In the laboratory, CuAu3 (Pm-3m, Z = 1, diffraction) shows a unit cell volume of 62.33 Å³.
According to lab measurements, Yb5Si3SO12 (P63/m, Z = 2, diffraction) has a unit cell volume of 531 Å³.
In the laboratory, CaTiO3 (Pnma, Z = 4, 298 K, diffraction) shows a unit cell volume of 223.4 Å³.
According to lab measurements, SrPtAs (P63/mmc, 6 atoms per cell, single crystal, 298 K, single-crystal X-ray diffraction) has a unit cell volume of 139.7 Å³.
According to lab measurements, PdO (tetragonal, P42/mmc, 4 atoms per cell) has a unit cell volume of 49.1 Å³.
According to lab measurements, C10H7F3N2O2 (P21, 48 atoms per cell, 293 K, diffraction) has a unit cell volume of 560 Å³.
According to lab measurements, NiZn (L1_0, P4/mmm, Z = 1, small primitive tetragonal cell) has a unit cell volume of 24.53 Å³.
According to lab measurements, Er3Ru4Ge13 (Pr3Rh4Sn13 type, Pm-3n, Z = 2) has a unit cell volume of 714.8 Å³.
According to lab measurements, PH10SN3O2 (P-1, Z = 2, diffraction) has a unit cell volume of 329.7 Å³.
According to lab measurements, CuSe3I (rhombohedral, R-3m, hexagonal axes, 90 atoms per cell, hexagonal cell) has a unit cell volume of 2437 Å³.
According to lab measurements, Cu2MgSiSe4 (Pmn21, Z = 2, single crystal, 293 K, single-crystal X-ray diffraction) has a unit cell volume of 351.7 Å³.
According to lab measurements, BAs (zincblende, F-43m, 8 atoms per cell, single crystal) has a unit cell volume of 109.4 Å³.
In the laboratory, Cr2AgTe4 (Fd-3m, 56 atoms per cell, diffraction) shows a unit cell volume of 1470 Å³.
In the laboratory, NiSbS (ullmannite, P213, Z = 4, single crystal, natural mineral, Montenarba, Sardinia) shows a unit cell volume of 205.9 Å³.
According to lab measurements, LuOs2 (C14, P63/mmc, Z = 4) has a unit cell volume of 207.1 Å³.
According to lab measurements, NaMgPO4 (P212121, 84 atoms per cell, diffraction) has a unit cell volume of 918.3 Å³.
According to lab measurements, C3H5O2N2Cl (P21/c, 52 atoms per cell, 198 K, diffraction) has a unit cell volume of 491.6 Å³.
According to lab measurements, Na2Ba6Si46 (type I clathrate, Pm-3n, Z = 1, powder, X-ray Rietveld refinement) has a unit cell volume of 1080 Å³.
In the laboratory, Pb (ccp, Fm-3m, 4 atoms per cell) shows a unit cell volume of 120.6 Å³.
According to lab measurements, FeCr2O4 (spinel, Fd-3m, Z = 8, powder, crystallite size 80 nm, X-ray diffraction) has a unit cell volume of 588.1 Å³.
In the laboratory, RhSe2 (Pa-3, 12 atoms per cell, diffraction) shows a unit cell volume of 214.1 Å³.
In the laboratory, NaBi(MoO4)2 (scheelite-type, I-4, 24 atoms per cell, single crystal) shows a unit cell volume of 320.8 Å³.
According to lab measurements, NpO2F2 (UO2F2 type, R-3m, hexagonal axes, Z = 3) has a unit cell volume of 238.8 Å³.
According to lab measurements, Nb3I8 (R-3m, hexagonal axes, Z = 6, diffraction) has a unit cell volume of 2087 Å³.